Fe7Pt in #139; PBEsol+SOC; magnetic moment 2.29 μB/atom
Ni2Cu4SnSb7 in #6; PBEsol; volume 19.8 Å³/atom
La2Lu2PSbBi2 in P2/m; PET-OMAD-S (machine-learned potential); volume 30.1 Å³/atom
In2GaAlP4 in #156, at 8 GPa; PET-MAD-S 1.6 (machine-learned potential); lowest optical phonon at the zone centre (negative if imaginary) 40.40 cm⁻¹
Hf2ZrN4 in #63; r2SCAN + SOC (remark: The undoped crystal's own electrons and holes change the coefficient by 10 μV/K or more up to 10¹⁸ per cm³ at 300 K, up to 10¹⁹ at 600 K and up to 10²⁰ at 900 K, and the second set's often at heavier doping and lower temperature too. Those values, of which some even have their sign reversed, hang on the gap, and on giving electrons and holes the same relaxation time. r2SCAN usually makes a gap too narrow. HSE06 gives these bands a gap of 0.72 eV); undoped Seebeck coefficient (a, 300 K) -483 μV/K; undoped Seebeck coefficient (a, 600 K) -292 μV/K; undoped Seebeck coefficient (a, 900 K) -219 μV/K; undoped Seebeck coefficient (b, 300 K) -340 μV/K; undoped Seebeck coefficient (b, 600 K) -174 μV/K; undoped Seebeck coefficient (b, 900 K) -118 μV/K
Zr6RhZn5 in Immm; r2SCAN; field gradient Vzz (Rh) -0.64 ×10²¹ V/m²; field gradient's asymmetry (Rh) 0.96
FeSO3·3H2O in #14; r2SCAN+U+rVV10 (remark: Two compounds that might be among its lowest competing phases, Fe7S8 (from the Materials Project, space group C2/c, with 30 atoms in its primitive cell) and Fe7S8 (from the Materials Project, space group P3_121, with 45 atoms in its primitive cell), went uncalculated, so the energy above the hull may be too low); energy above hull 33 meV/atom
Mg8Cd2SeS9 in #156, temperature: 300; r2SCAN; lattice thermal conductivity in its best direction at 300 K by the Boltzmann equation in r2SCAN 15.11 W/(m K); mean lattice thermal conductivity with one isotope of each element at 300 K by the Boltzmann equation in r2SCAN 11.63 W/(m K); share of the heat-carrying phonons' scattering that is by four-phonon collisions at 300 K by the Boltzmann equation in r2SCAN 15.5 %; free path beyond which half of the heat is carried at 300 K by the Boltzmann equation in r2SCAN 35.0 nm; lattice thermal conductivity along a at 300 K by the Boltzmann equation in r2SCAN 15.11 W/(m K); lattice thermal conductivity along b at 300 K by the Boltzmann equation in r2SCAN 15.11 W/(m K)
Ca3Ag2Zn9 in #71; r2SCAN; resistivity times mean free path along worst axis 19.4 ×10⁻¹⁶ Ω m²
Ni2Fe2Co2Pd in Cm, R3m order with 25% unlike pairs; HSEsol; computed band gap 0.00 eV
HfSi2O6 in #8; r2SCAN (remark: without LO-TO splitting); highest zone-center phonon 910 cm-1
a-Al-Si-O (cation ratio Al:Si = 87:13); r2SCAN+rVV10 (remark: a learned potential made the glass); Cahill-Pohl minimum thermal conductivity at 300 K 1.4 W/(m K); Cahill-Pohl minimum thermal conductivity at high temperature 1.8 W/(m K); longitudinal speed of sound 7.82 km/s; transverse speed of sound 4.26 km/s
Th5BS4 in I4/m; r2SCAN; density 9.22 g/cm³; energy above competing phases 9 meV/atom; cohesive energy 6.51 eV/atom; states at Fermi level 0.50 per eV per atom
P6/mmm TaB2(10-11) on I4/mmm HfH2(101); r2SCAN+rVV10; work of separation 2.89 J/m²; shortest distance across 1.98 Å; contact potential 0.75 eV
BaAu3In in #63; r2SCAN; states at Fermi level with spin-orbit coupling 0.36 per eV per atom
Pb2O3 in #148, n-type conduction; r2SCAN + SOC; Seebeck coefficient at 300 K (doping 1e+18 per cm³) -539 μV/K; Seebeck coefficient at 300 K (doping 1e+19 per cm³) -342 μV/K; Seebeck coefficient at 300 K (doping 1e+20 per cm³) -158 μV/K; Seebeck coefficient at 300 K (doping 1e+21 per cm³) -40 μV/K